| formula | space group | case | method | result | experiment |
|---|---|---|---|---|---|
| CrRuSb6 | C2/m | - | r2SCAN+rVV10 | energy above hull 55 meV/atom; cohesive energy 3.49 eV/atom; states at Fermi level 0.53 per eV per atom; unenhanced Sommerfeld coefficient 9.92 mJ/(mol K²); density 7.07 g/cm³; formation energy with spin-orbit coupling -0.092 eV/atom | - |
| kotulskite (PdTe) | P63/mmc | - | PBEsol+DMFT at 600 K with a fixed double counting, paramagnetic | paramagnet's gap by DMFT 0.0 eV; mass enhancement by DMFT 1.03; electronic heat capacity coefficient γ by DMFT, per formula unit 2.7 mJ/(mol K²); largest instantaneous local moment along one axis by DMFT 0.75 μB; paramagnet's largest lasting local moment along one axis by DMFT 0.03 μB | band gap = 0 eV (a metal, no gap), Sommerfeld coefficient = 6.3 mJ/(mol K²) (below 10 K, from the heat capacity, on a polycrystal) |
| TaMoN | P4/nmm | - | PBEsol+DMFT | electronic heat capacity coefficient γ 5.217 mJ/(mol K²) | - |
| MgPbF6 | R-3 | - | DFT (r2SCAN) | isochoric heat capacity (50 K) 36.8 J/(mol K); isochoric heat capacity (100 K) 85.6 J/(mol K); isochoric heat capacity (200 K) 142.4 J/(mol K); isochoric heat capacity (298 K) 168.0 J/(mol K); isochoric heat capacity (600 K) 190.4 J/(mol K); isochoric heat capacity (1000 K) 196.0 J/(mol K) | - |
| AlNiLa | C2/m | - | PBEsol+DMFT | electronic heat capacity coefficient γ 3.399 mJ/(mol K²) | AlNiLa (phase not stated): Sommerfeld coefficient = 1.899 mJ/(mol K²) (heat capacity) |
| NiSbTe | P21/c | - | DFT (r2SCAN) | energy above hull 26 meV/atom; cohesive energy 3.37 eV/atom; states at Fermi level 0.56 per eV per atom; unenhanced Sommerfeld coefficient 3.93 mJ/(mol K²); density 7.74 g/cm³; formation energy with spin-orbit coupling -0.204 eV/atom | - |
| CaLi2SiO4 | I-42m | - | DFT (r2SCAN) | vibrational entropy (50 K) 3.2 J/(mol K); vibrational entropy (100 K) 20.8 J/(mol K); vibrational entropy (200 K) 69.6 J/(mol K); vibrational entropy (298 K) 117.6 J/(mol K); vibrational entropy (600 K) 229.6 J/(mol K); vibrational entropy (1000 K) 324.0 J/(mol K) | - |
| Mg2Ir3Si | R-3m | - | DFT (r2SCAN) | energy above hull 85 meV/atom; cohesive energy 5.44 eV/atom; states at Fermi level 0.74 per eV per atom; unenhanced Sommerfeld coefficient 10.44 mJ/(mol K²); density 11.68 g/cm³; formation energy with spin-orbit coupling -0.519 eV/atom | - |
| VLaO4 | I41/a | starting from the I41/a structure | DFT (PBEsol) | lowest optical phonon at the zone centre (negative if imaginary) 104.8 cm⁻¹; mean linear thermal expansion coefficient at 300 K 6.751 10⁻⁶/K; mean Grüneisen parameter at 300 K 1.148; heat capacity at constant pressure at 300 K 115.08 J/(mol K); entropy at 298.15 K 124.68 J/(mol K) | VLaO4 (P21/c): linear thermal expansion coefficient = 9.74 10⁻⁶/K (303 to 1173 K, high-temperature powder XRD) |
| InSc2Se4 | Cmcm | - | DFT (r2SCAN) | isochoric heat capacity (50 K) 67.2 J/(mol K); isochoric heat capacity (100 K) 124.6 J/(mol K); isochoric heat capacity (200 K) 158.9 J/(mol K); isochoric heat capacity (298 K) 167.3 J/(mol K); isochoric heat capacity (600 K) 172.9 J/(mol K); isochoric heat capacity (1000 K) 173.6 J/(mol K) | - |
| InCu4Yb | F-43m | - | DFT (r2SCAN) | energy above hull 0.0 meV/atom; cohesive energy 3.60 eV/atom; states at Fermi level 0.65 per eV per atom; unenhanced Sommerfeld coefficient 9.24 mJ/(mol K²); density 9.83 g/cm³; formation energy with spin-orbit coupling -0.277 eV/atom | Sommerfeld coefficient = 49.98 mJ/(mol K²) (C15b (AuBe5 type), low-temperature phase below valence transition) |
| Ni21Fe2B6 | Fm-3m | - | DFT (r2SCAN) | energy above hull 8 meV/atom; cohesive energy 5.19 eV/atom; states at Fermi level 0.71 per eV per atom; unenhanced Sommerfeld coefficient 48.4 mJ/(mol K²); density 8.43 g/cm³ | - |
| Cs2Bi4Se7 | P21/m | - | r2SCAN+rVV10, harmonic | ratio of the lowest phonon gap's upper edge to its lower (1 if there is no gap) by r2SCAN 1; zero-point energy by r2SCAN 17.5 meV per atom; vibrational entropy at 298 K by r2SCAN 623 J/(mol K) | - |
| RhCu6F12 | R-3 | - | DFT (r2SCAN) | energy above hull 117 meV/atom; cohesive energy 3.69 eV/atom; states at Fermi level 0.44 per eV per atom; unenhanced Sommerfeld coefficient 19.9 mJ/(mol K²); density 5.30 g/cm³ | - |
| CaNi3Zn2 | Cmmm | - | r2SCAN+rVV10, harmonic, at constant volume | harmonic heat capacity at 298 K by r2SCAN 140.4 J/(mol K) | - |
| Ti3FeC | Cmcm | - | DFT (r2SCAN) | energy above hull 142 meV/atom; cohesive energy 5.67 eV/atom; states at Fermi level 0.62 per eV per atom; unenhanced Sommerfeld coefficient 7.30 mJ/(mol K²); density 5.22 g/cm³ | - |
| ordered MoTe0.5Se1.5 | P-6m2 | - | r2SCAN+rVV10 | isochoric heat capacity (50 K) 16.5 J/(mol K); isochoric heat capacity (100 K) 42.0 J/(mol K); isochoric heat capacity (200 K) 63.0 J/(mol K); isochoric heat capacity (298 K) 69.0 J/(mol K); isochoric heat capacity (600 K) 73.2 J/(mol K); isochoric heat capacity (1000 K) 74.4 J/(mol K) | - |
| SnAlMo3Nb3 | R3 | - | DFT (r2SCAN) | energy above hull 32 meV/atom; cohesive energy 5.59 eV/atom; states at Fermi level 0.50 per eV per atom; unenhanced Sommerfeld coefficient 9.36 mJ/(mol K²); density 8.75 g/cm³; formation energy with spin-orbit coupling -0.211 eV/atom | - |
| Sn3Nb4 | I4/mmm | - | PBEsol+DMFT | electronic heat capacity coefficient γ 17.577 mJ/(mol K²) | - |
| RhTa4 | I4/m | (110) surface, t_film = 5.0 Å | PBEsol+DMFT | electronic heat capacity coefficient γ 15.485 mJ/(mol K²) | - |
| Mg24Lu5 | I-43m | - | DFT (r2SCAN) | energy above hull 0.0 meV/atom; cohesive energy 2.19 eV/atom; states at Fermi level 0.59 per eV per atom; unenhanced Sommerfeld coefficient 40.3 mJ/(mol K²); density 3.52 g/cm³ | - |
| GaZrCu2 | P63/mmc | - | DFT (r2SCAN) | energy above hull 21 meV/atom; cohesive energy 4.45 eV/atom; states at Fermi level 0.42 per eV per atom; unenhanced Sommerfeld coefficient 4.00 mJ/(mol K²); density 7.91 g/cm³ | - |
| Ru3CaBaO10 | Cm | - | PBEsol+DMFT | electronic heat capacity coefficient γ 59.20 mJ/(mol K²) | - |
| Nb4VCrC2N4 | Cm | - | PBEsol+DMFT | electronic heat capacity coefficient γ 15.22 mJ/(mol K²) | - |